- Sn8Cu9 in No. 42: r2SCAN meta-GGA computed band gap 0.0 eV
- half-Heusler SnPdZr, +2% biaxial strain in the (111) plane: r2SCAN meta-GGA computed band gap 0.4 eV
- BiZnO2I in No. 107: DD-r2SCANH computed band gap 2.9 eV
- orthorhombic CuGeO3, +1.5% shear strain between [001] and [100]: HSE06+D3(BJ) computed band gap 3.3 eV [measured: unstrained CuGeO3 (orthorhombic chain germanate, Pmma): band gap 3.5 eV (optical absorption)]
- CuNbO3 in R-3: DFT (PBEsol) computed band gap 1.2 eV [measured: CuNbO3 (C2/m): band gap 2.0 eV]
- ordered InTe0.5Se0.5 in No. 187: r2SCAN+rVV10 computed band gap 0.4 eV
- TlCsSiF6 in No. 149: HSE06 hybrid DFT computed band gap 5.7 eV
- Ag2ZnC2O6 in No. 148: HSE06 hybrid DFT computed band gap 3.2 eV
- AgYO2 in No. 194: HSE06 hybrid DFT computed band gap 3.9 eV
- V4C3 in R-3m: r2SCAN meta-GGA computed band gap 0.0 eV
- Li2O in P42/mnm: HISS computed band gap 6.0 eV [measured: Li2O (Fm-3m): band gap 8.0 eV]
- Cu4Pt3 in No. 160, at 3 GPa: DFT-LDA computed band gap 0.0 eV